Calculated properties

* C18H12Br2 (space group P2_1/c, monoclinic): DFT-HSE06 calculated smallest direct band-gap energy Eg,dir 2.12 eV, calculated band gap including spin-orbit coupling 2.11 eV
* MnLi6S4 (space group P4_2/nmc, tetragonal): DFT-HSE06 calculated smallest direct band-gap energy Eg,dir 3.87 eV
* CaC2S2O6F6 (space group R-3, rhombohedral): DFT-HSE06 calculated smallest direct band-gap energy Eg,dir 8.72 eV
* Na2PbHgF8 (space group P2/m): DFT-HSE06 calculated smallest direct band-gap energy Eg,dir 4.41 eV, calculated band gap including spin-orbit coupling 3.97 eV, calculated lowest direct energy gap with spin–orbit effects 4.30 eV
* HgAg2GeSeS3 (space group Pc, monoclinic): DFT-HSE06 calculated smallest direct band-gap energy Eg,dir 1.35 eV, calculated band gap including spin-orbit coupling 1.33 eV
* zinc-blende InAs (space group F-43m): DFT-HSE06 calculated smallest direct band-gap energy Eg,dir 0.43 eV; vs measured: band gap 0.36 eV
* CuLaSrTe2S (space group Cmcm, orthorhombic): DFT-HSE06 calculated smallest direct band-gap energy Eg,dir 1.80 eV, calculated band gap including spin-orbit coupling 1.06 eV, calculated lowest direct energy gap with spin–orbit effects 1.60 eV
* MoLiO2 (space group P-1, triclinic): DFT-HSE06 calculated smallest direct band-gap energy Eg,dir 2.05 eV, ΔE vs. competing phases -15 meV per atom
* bixbyite-type Sm2O3, without spin polarization: DFT-HSE06 (remark: 4f levels left out) calculated smallest direct band-gap energy Eg,dir 5.32 eV; vs measured: Sm2O3 (cubic, Ia-3): band gap 5.0 eV
* C16H20CoMo6N6O22 (space group P-1): DFT-HSE06 calculated smallest direct band-gap energy Eg,dir 3.00 eV
* PbPdSiP4O14 (space group P2_1/m, monoclinic): DFT-HSE06 calculated smallest direct band-gap energy Eg,dir 4.21 eV, calculated band gap including spin-orbit coupling 4.00 eV, calculated lowest direct energy gap with spin–orbit effects 4.20 eV
* BaMo3B4O12 (space group C2, monoclinic): DFT-HSE06 calculated smallest direct band-gap energy Eg,dir 1.03 eV
* Sn3TeSe2 (space group P2_1/c, monoclinic): DFT-HSE06 calculated smallest direct band-gap energy Eg,dir 0.94 eV
* LiMgVO4 (space group Cmcm): RPBE calculated smallest direct band-gap energy Eg,dir 3.56 eV; vs measured: band gap 3.43 eV (powder, UV-Vis diffuse reflectance)
* RbCuZrSe3 (space group Cmcm), on the r2SCAN+rVV10 structure: an optimally tuned hybrid with spin-orbit coupling calculated smallest direct band-gap energy Eg,dir 1.24 eV; vs measured: band gap 0.95 eV (diffuse reflectance)
* Sr4NpN5 (space group I4): DFT-r2SCAN calculated smallest direct band-gap energy Eg,dir 0.99 eV, calculated band gap including spin-orbit coupling 0.68 eV